AsCa4ClSe2 (I4/mmm, #139) | r²SCAN+rVV10 shifted to the HSE06 gap | calculated onset–gap separation (E_onset − E_gap): 0.06 eV | E_onset (direct absorption, α = 10/μm): 2.98 eV | direct optical absorption coefficient α at λ = 589 nm: 0.00 per μm | photovoltaic efficiency limit of a 0.5 μm film from direct optical transitions: 16.0 %
CaLi2O6Os (P21/c, #14), 189Os Mössbauer spectrum | DFT (r2SCAN) | Os Mössbauer isomer shift with respect to the ¹⁸⁹Ir source: -2.78 mm/s
Bi2CuO4 (I4/mmm, #139) | DFT (r2SCAN) | electron effective mass m_n* (density of states): 2.3 m₀ | effective conduction band density of states (300 K): 8.6e+19 cm^-3 | energy separation to the next conduction band of the same spin: 3.43 eV | m_h*: 0.64 m₀ | hole density-of-states effective mass: 3.3 m₀ | N_V (300 K): 1.5e+20 cm^-3
Ag6Ba5Sr (Cmmm, #65) | DFT (r2SCAN) | C11: 44.3 GPa | C12: 16.8 GPa | C13: 18.6 GPa | C22: 43.3 GPa | C23: 18.4 GPa | C33: 41.5 GPa
diamond (C), Mg substitutional neighboring a native C interstitial (Mg_{C}–C_{i}) | DFT (r2SCAN) (remark: Mg_C–C_i(+2) has rearranged away from the named sites) | complex binding energy for Mg_{C}• + C_{i}• -> (Mg_{C}–C_{i})•• (isolated defects minus complex): 7.48 eV
ordered Cd0.5Zn0.5Te (I-42d, #122), carriers: electrons | PBEsol, with the gap widened to HSE06's | electronic dielectric constant with a scissor shift to the HSE06 band gap: 7.4 | static dielectric constant with the band gap corrected to the HSE06 value: 10.5
(H3O)C2O2Cl3·5H2O (P-1) | hybrid DFT (HSE06) | calculated smallest direct band-gap energy E_g,dir: 6.31 eV | calculated band gap with SOC: 6.31 eV
KIn4I5 (I4/m) | DFT (PBEsol) | compression modulus: 17 GPa
tetragonal O3SrTi, +1.5% biaxial strain parallel to (110) | rev-vdW-DF2 | calculated minimum vertical band gap: 1.776 eV [measured: unstrained O3SrTi (perovskite, I4/mcm): band gap 3.26 eV (single crystal, 3 K, optical absorption)]
ordered Sc0.5Al0.5N (I41/amd, #141), -3% biaxial strain parallel to (110) | r²SCAN+rVV10 | calculated band gap E_g: 1.11 eV
KBiCu2S3 (P-1) | DFT (r2SCAN) | bulk modulus divided by modulus of rigidity: 2.16 | longitudinal sound velocity: 3.32 km s⁻¹ | transverse speed of sound: 1.78 km s⁻¹ | Debye sound velocity v_D: 1.99 km s⁻¹ | θ_Debye: 210 K | minimum lattice thermal conductivity κ_min: 0.48 W/(m·K)
Ir6MnTi5 (Immm, #71) | DFT (r2SCAN) | mean Bader basin volume V_Bader of Ti: 8.7 Å³ | mean Bader basin volume V_Bader of Mn: 10.9 Å³ | mean Bader basin volume V_Bader of Ir: 20.4 Å³